Computed values

rhombohedral SnGe<sub>11</sub> (R3), substitutional N on the Ge site (site 2 of 7), on 1 of 44 sublattice sites by DFT-HSE06 => density of states within about 0.4 eV of the Fermi energy 0.068 states/eV per atom
triclinic Na<sub>6</sub>Mg<sub>3</sub>CrSi<sub>2</sub>O<sub>12</sub> (P1) by r2SCAN+U => shear modulus 34 GPa, Young's modulus (Y) 89 GPa
BaPt2P (I41/amd), +1.5% biaxial strain in the (110) plane by DFT-r2SCAN => mean atomic volume 26.4 Å3/atom
tetragonal Ta<sub>2</sub>NbMo (P4/mmm) by DFT-r2SCAN => mean atomic volume 17.3 Å3/atom
Sc6FeTe2 (P-62m), (11-20) surface, ending in 2 Sc over FeTe2 by DFT-r2SCAN => E<sub>vac</sub> − E<sub>F</sub> 3.03 eV
MgSc2Au (Fm-3m) by DFT-PBEsol => lowest optical-branch frequency at the BZ center (negative for an imaginary mode) 78.81 cm⁻¹
Mg3SbN (Pm-3m) by DFT-HSE06 => computed electronic band gap 1.41 eV; vs lab value: Mg3SbN (Pm-3m): smallest direct gap = 1.3 eV (film, 295 K, optical absorption onset)
trigonal TiV<sub>3</sub>W<sub>2</sub> (P-3m1) by DFT-r2SCAN => C<sub>11</sub> 333 GPa, C<sub>12</sub> 155 GPa, C<sub>13</sub> 161 GPa, C<sub>33</sub> 328 GPa, C<sub>44</sub> 79.9 GPa, C<sub>14</sub> -0.6 GPa
rhombohedral MgCdZnTeO<sub>6</sub> (R3) by DFT-PBEsol => conduction-band effective mass 0.25 m_0
zinc-blende indium antimonide, substitutional C on the Sb site, under the most favorable growth conditions for the defect by r2SCAN+rVV10 with HSE06 band edges => formation energy E<sub>f</sub> of the defect with charge 0 for a Fermi level at the top of the valence band 3.02 eV, formation energy E<sub>f</sub> of the defect with charge -1 for a Fermi level at the top of the valence band 3.04 eV
Mg2CdZnS4 (R3m) by DFT-HSE06 => formation enthalpy -1.21 eV atom⁻¹
tetragonal Ba<sub>2</sub>SbO<sub>2</sub>Se<sub>2</sub> (I4/mmm) by DFT-r2SCAN => unscreened free-carrier plasma energy ħω_p 2.16 eV, smallest principal value of unscreened ħω_p 0.39 eV, energy of the lowest plasmon mode 1.06 eV, onset of interband transitions 2.02 eV, spectral width of the transmission window above the plasmon 0.95 eV, solar absorptance of an opaque sample 75 %
tetragonal TmFe2Si2 (I4/mmm) by DFT-r2SCAN => interband part of Im ε(ω) at a photon energy of 3 eV 11, interband part of Im ε(ω) at a photon energy of 5 eV 8.2
La5Bi2Th3SbO8Te (P4mm), temperature: 300 by DFT-r2SCAN => c-axis lattice thermal conductivity at 300 K from the Boltzmann transport equation with r2SCAN 1.33 W/m-K
IrGeP (Pmn21) by HSE06+SOC => Seebeck coefficient S (undoped, DOS scattering, 300 K) 695 uV/K, Seebeck coefficient S (undoped, DOS scattering, 600 K) 343 uV/K, Seebeck coefficient S (undoped, DOS scattering, 900 K) 194 uV/K
trigonal EuGaTeO<sub>6</sub> (P312) by DFT-r2SCAN => number of 4p electrons per gallium atom in filled states 0.7, occupied Ga 4p band center relative to the valence band maximum -3.61 eV, number of 5s electrons per tellurium atom in filled states 0.7, occupied Te 5s band center relative to the valence band maximum -9.10 eV, number of 5p electrons per tellurium atom in filled states 1.2, occupied Te 5p band center relative to the valence band maximum -5.14 eV
P4/mmm CoPt(001) on P-42<sub>1</sub>c Pd<sub>4</sub>S(100) by r2SCAN+rVV10 => separation work 4.33 J/m2, shortest film–substrate distance 2.46 Å, Φ(CoPt) − Φ(Pd<sub>4</sub>S) -0.400 eV
amorphous La88Si12 oxide by r2SCAN+rVV10 (remark: a learned potential made the glass; this method failed its lab check; its conductivities tend to be low) => Allen-Feldman thermal conductivity at 300 K 0.701 W/m-K, thermal diffusivity coefficient at 300 K 0.337 mm²/s
monoclinic FeTe<sub>2</sub>O<sub>5</sub>Br (P2<sub>1</sub>/c) by PBE0 => computed minimum direct band gap 3.58 eV
monoclinic NbVO<sub>4</sub> (P2<sub>1</sub>/c) by r2SCAN+U shifted to the HSE06 gap => computed energy difference ΔE (absorption onset minus band gap) 0.03 eV, direct absorption onset at α = 10 μm⁻¹ 2.76 eV, direct absorption coefficient at 589 nm 0.00 per μm, limiting efficiency of a 0.5-micrometre-thick solar cell based on the direct absorption spectrum 9.8 %
tetragonal CaLa<sub>2</sub>InS (P4/mmm) by MS0 => computed electronic band gap 0.00 eV
triclinic PrMoO<sub>4</sub>Br (P-1) by r2SCAN shifted to the HSE06 gap => refractive index in the long-wavelength limit 1.98, electronic contribution to the dielectric constant 3.92, index of refraction at 589 nm 2.03, long-wavelength refractive-index anisotropy 0.157, birefringence at a wavelength of 589 nm 0.175, Abbe coefficient 25
tetragonal Ba<sub>2</sub>SrSn<sub>2</sub>O<sub>7</sub> (I4/mmm) by DFT-r2SCAN => highest polar LO phonon frequency 778 cm⁻¹
monoclinic MnRuBr<sub>6</sub> (C2/m), (010) biaxial strain, ε = -2.4% by r2SCAN+rVV10 => net magnetization 0.83 μB/atom
hexagonal La<sub>3</sub>Pd<sub>5</sub> (P-62m) by DFT-r2SCAN => electronic DOS at the Fermi energy 0.39 per eV per atom
TlSr2LaS4 (P2/m) by r2SCAN+rVV10 shifted to the HSE06 gap => computed energy difference ΔE (absorption onset minus band gap) 1.67 eV, direct absorption onset at α = 10 μm⁻¹ 3.68 eV, direct absorption coefficient at 589 nm 0.23 per μm, limiting efficiency of a 0.5-micrometre-thick solar cell based on the direct absorption spectrum 3.9 %
monoclinic Fe<sub>2</sub>CoNi<sub>8</sub> (C2/m) by DFT-r2SCAN => shear modulus 99.6 GPa, Young's modulus (Y) 258 GPa, Poisson coefficient 0.30, density 8.98 g cm⁻³, bulk modulus under hydrostatic loading 212 GPa, A<sub>U</sub> 1.2
hexagonal YLiO<sub>2</sub> (P6<sub>3</sub>/mmc) by AM05 => conduction-band effective mass 0.50 m_0
pyrite-type CdS<sub>2</sub> (Pa-3), substitutional Br on the S site, under the most favorable growth conditions for the defect by r2SCAN with HSE06 band edges => formation energy for E<sub>F</sub> in the middle of the band gap 1.15 eV
monoclinic RbCoScS<sub>3</sub> (P2<sub>1</sub>/m) by DFT-r2SCAN => closest Co–S contact distance 2.25 Å, closest Sc–S contact distance 2.52 Å, closest Rb–S contact distance 3.31 Å
monoclinic Ga<sub>2</sub>SeS (Cm) by DFT (LDA) => GaSe–GaS mixing energy (R3m endmembers as reference) 4.106 meV/atom
monoclinic HfZr<sub>2</sub>GeO<sub>8</sub> (C2/m) by DFT-r2SCAN => average distance from the Zr site to its 6 nearest neighbors 2.094 Å